First-principles data

- Ti3ZnN (space group Pm-3m), dilute Te solute: r2SCAN (remark: it replaces Zn) enthalpy of solution at saturation 2.14 eV, change in volume on solute incorporation 4.6 Å³ per solute atom
- AgAl7 (space group P-1): r2SCAN CIE L* 93, a* (CIELAB colour) -1, b* coordinate in CIELAB colour space -1, chroma C* 2
- Mg3Sn3Sb2I12 (space group P3m1): r²SCAN+rVV10 ρ_calc 4.93 g cm⁻³, energy above the lowest-energy combination of other phases 24 meV per atom, crystal binding energy relative to isolated atoms 2.70 eV atom⁻¹
- SrRuO3 (space group C2221): r2SCAN V/N 12.7 Å³ per atom; vs measured: SrRuO3 (Pnma): volume = 12.08 Å³/atom (diffraction)
- LiCl(110) (rock salt type) with an Ir(001) overlayer: r²SCAN+rVV10 (remark: this method failed a lab check: a work of adhesion's change between two substrates) reversible work per unit area to separate the interface into two free surfaces 0.80 J/m2, metal–substrate work of adhesion W_a (not exceeding 2σ_metal) 0.80 J/m2, wetting angle 141 °
- Sr4PbCeO8 (space group P2/m): r2SCAN Bader volume averaged over Sr sites 16.9 Å3, Bader volume averaged over Pb sites 15.1 Å3, Bader volume averaged over Ce sites 16.0 Å3, Bader volume averaged over O sites 15.7 Å3
- β-Bi2Mo2O9: revPBE+D3 (remark: D3 may have made this false) maximum Gamma-point phonon wavenumber with the LO-TO correction 903 cm-1
- Hf3Fe8Zn (space group R3m): r2SCAN K_0 142 GPa
- Ir2AuZn3 (space group Cmmm): HISS lowest q = 0 optical phonon frequency ν_opt (minus sign if imaginary) 76.81 cm-1
- PdGeTe (space group P213), (100) surface: r²SCAN+rVV10 surface energy 0.78 J/m2
- C10H6Br2Cl2CuI2N2 (space group C2/c): r²SCAN+rVV10 size of the N NMR quadrupolar coupling C_Q 2.42 MHz, highest ν_NQR(N) 1.99 MHz, I-site V_zz 116 ×10²¹ V/m², asymmetry parameter η of the I EFG tensor 0.08, size of the I NMR quadrupolar coupling C_Q 1935 MHz, highest ν_NQR(I) 580 MHz
- RbKLiAlAs2 (space group Pbcm), (1 0 0) face: HSE06, as a correction to r²SCAN+rVV10 surface HSE06 ionization potential 1.77 eV, EA (HSE06, most stable surface) -0.82 eV